Compound & Space group & System & Theory & Remark & Highest optical phonon frequency at Γ [cm⁻¹] & experimental value \\
\hline
monoclinic BiInS3 & #12 & - & HSE06+D3(BJ) & without LO-TO splitting & 324 & - \\
AgIn3As2S2 & P-4m2 & - & DFT (PBEsol) & without LO-TO splitting & 282 & - \\
orthorhombic ReBaN3 & #63 & at the lattice parameters of BaMnN3 & DFT (PBEsol) & without LO-TO splitting & 1383 & - \\
orthorhombic CuRuNbHf & #47 & - & MACE-MPA-0 (machine-learned potential) & without LO-TO splitting & 159 & - \\
MoP & I41md & - & DFT (PBEsol) & without LO-TO splitting & 439 & MoP (P-6m2): highest zone-centre phonon 409 cm⁻¹ (single crystal, Raman at room temperature) \\
cubic CuI & #216 & at the lattice parameters of CuAt & HSEsol & without LO-TO splitting & 101 & unstrained CuI (F-43m): highest zone-centre phonon 133 cm⁻¹ (single crystal, 80 K, Raman) \\
cubic Co4Cu3LaO12 & #204 & - & r²SCAN+U & without LO-TO splitting & 677 & - \\
KCuO & I4/mmm & - & r2SCAN meta-GGA & without LO-TO splitting & 608 & - \\
hexagonal CuGdO2 & #194 & under 3 GPa & DFT (PBEsol) & without LO-TO splitting & 741 & - \\
monoclinic Cu2SiSe3 & #9 & - & r²SCANh & without LO-TO splitting & 445 & - \\
monoclinic BaAu2S4O16 & #12 & - & r2SCAN meta-GGA & without LO-TO splitting & 1308 & - \\
tetragonal Au3ZnY2Mg2 & #107 & - & HSE06 hybrid DFT & without LO-TO splitting & 226 & - \\